First-principles data

With r²SCAN+U, we obtain for triclinic BiW$_2$O$_7$ in P-1 a max. atomic moment of 0.32 μ_B, a J$_s$ of 0.00 T and an energy advantage of parallel spin alignment over the best alternative arrangement of -42 meV per magnetic atom.
Calculations on trigonal CaPd$_5$C$_3$ in P-3 with r²SCAN (remark: the magnetic order is undecided) yield a max. atomic moment of 0.23 μ_B, a J$_s$ of 0.03 T, a modulus of the electron spin polarization P(E$_F$) of 25 % and an energy advantage of parallel spin alignment over the best alternative arrangement of 0.0 meV per magnetic atom.
Calculations on rhombohedral Fe$_6$Be$_6$Al in R-3m with r²SCAN yield a max. atomic moment of 2.81 μ_B, a J$_s$ of 1.33 T, a modulus of the electron spin polarization P(E$_F$) of 7 % and an energy advantage of parallel spin alignment over the best alternative arrangement of 97 meV per magnetic atom.
With r²SCAN, we obtain for Cr2SbO6 in P42/mnm a max. atomic moment of 2.11 μ_B, a J$_s$ of 0.63 T, a modulus of the electron spin polarization P(E$_F$) of 100 % and an energy advantage of parallel spin alignment over the best alternative arrangement of 21 meV per magnetic atom.
Experiment gives VPO4 (Cmcm) an ordered moment of 0.8 μB (for V, 2 K, neutron powder diffraction). With r²SCAN+U+rVV10, we obtain for orthorhombic vanadium(III) phosphate in Cmcm a max. atomic moment of 1.52 μ_B, a J$_s$ of 0.00 T and an energy advantage of parallel spin alignment over the best alternative arrangement of -25 meV per magnetic atom.
Calculations on trigonal FeHfN$_2$ in P3m1 with r²SCAN yield a max. atomic moment of 3.25 μ_B, a J$_s$ of 0.98 T, a modulus of the electron spin polarization P(E$_F$) of 100 % and an energy advantage of parallel spin alignment over the best alternative arrangement of 33 meV per magnetic atom.
Calculations on Rb7Mg3Os2Ta2O12F9 in P4/nmm with r²SCAN yield a max. atomic moment of 1.15 μ_B, a J$_s$ of 0.00 T and an energy advantage of parallel spin alignment over the best alternative arrangement of -151 meV per magnetic atom.
With r²SCAN, we obtain for tetragonal Ba$_3$Fe$_4$Zn$_2$As$_4$P$_2$ in I4/mmm a max. atomic moment of 2.77 μ_B, a J$_s$ of 0.00 T, a modulus of the electron spin polarization P(E$_F$) of 0.00 % and an energy advantage of parallel spin alignment over the best alternative arrangement of -346 meV per magnetic atom.
Calculations on orthorhombic V$_5$Cr in Cmmm with r²SCAN+rVV10 yield a max. atomic moment of 0.98 μ_B, a J$_s$ of 0.17 T and a modulus of the electron spin polarization P(E$_F$) of 3 %.
With r²SCAN, we obtain for tetragonal GdCoC in P4$_2$/mmc a max. atomic moment of 6.95 μ_B, a J$_s$ of 0.00 T, a modulus of the electron spin polarization P(E$_F$) of 0.00 % and an energy advantage of parallel spin alignment over the best alternative arrangement of -45 meV per magnetic atom.
With r²SCAN+U, we obtain for Ni2CoMoO6 in R3 a max. atomic moment of 2.55 μ_B, a J$_s$ of 0.34 T and an energy advantage of parallel spin alignment over the best alternative arrangement of -8 meV per magnetic atom.
Calculations on tetragonal V$_4$CoC$_4$ in I4/mmm with r²SCAN yield a max. atomic moment of 1.27 μ_B, a J$_s$ of 0.19 T, a modulus of the electron spin polarization P(E$_F$) of 10 % and an energy advantage of parallel spin alignment over the best alternative arrangement of 10.7 meV per magnetic atom.
With HSE06, we obtain for triclinic Sr$_3$La$_3$Al$_3$Ti$_2$ReO$_{18}$ in P1 a max. atomic moment of 1.29 μ_B, a J$_s$ of 0.00 T and an energy advantage of parallel spin alignment over the best alternative arrangement of -63 meV per magnetic atom.
Calculations on tetragonal YMnSi in P4/nmm with r²SCAN yield a max. atomic moment of 3.60 μ_B, a J$_s$ of 0.00 T, a modulus of the electron spin polarization P(E$_F$) of 0.00 % and an energy advantage of parallel spin alignment over the best alternative arrangement of -162 meV per magnetic atom.
Calculations on Sr24Hf3TcO32 in Pm-3m with HSEsol (remark: the magnetic order is undecided) yield a max. atomic moment of 1.80 μ_B and a J$_s$ of 0.03 T.
With r²SCAN, we obtain for tetragonal MnCo$_2$Ga$_4$ in P4/mmm (remark: the magnetic order is undecided) a max. atomic moment of 3.10 μ_B, a J$_s$ of 0.00 T, a modulus of the electron spin polarization P(E$_F$) of 0.00 % and an energy advantage of parallel spin alignment over the best alternative arrangement of -2 meV per magnetic atom.